HSE06 gives wurtzite gallium(III) antimonide a theoretical minimum direct energy gap of 0.776 eV. Experimentally, GaSb (P63mc) has a band gap of 0.84 eV (nanostructure, monochromated valence EELS onset). DD-r2SCANH gives ScInAl2N4 (space group P-4m2) a theoretical minimum direct energy gap of 3.650 eV. HSE06 gives TaNO (space group C2/m) (-2.4% biaxial strain in the (100) plane) a theoretical minimum direct energy gap of 3.531 eV. In experiments on unstrained TaNO (C2/m), the smallest direct gap is 2.59 eV (powder, optical). HSE06 gives ordered Al1.5Ga2.5C3 (space group Pm) a theoretical minimum direct energy gap of 1.959 eV. HSE06 predicts that YBiO3 (space group R-3) has a theoretical minimum direct energy gap of 3.884 eV. Experimentally, YBiO3 (defective fluorite-type cubic, Fm-3m) has a smallest direct gap of 3.6 eV (film, spectroscopic ellipsometry and optical transmission). PBEsol predicts that Sr3AlO4F (space group I4/mcm) has a theoretical minimum direct energy gap of 4.651 eV. r2SCAN gives MgSnO3 (space group P4/mbm) a theoretical minimum direct energy gap of 2.566 eV. GW (G₀W₀@PBE) gives cubic antiperovskite Mg3NSb (4 GPa) a theoretical minimum direct energy gap of 1.398 eV. Experimentally, Mg3NSb (Pm-3m) has a smallest direct gap of 1.3 eV (film, 295 K, optical absorption onset).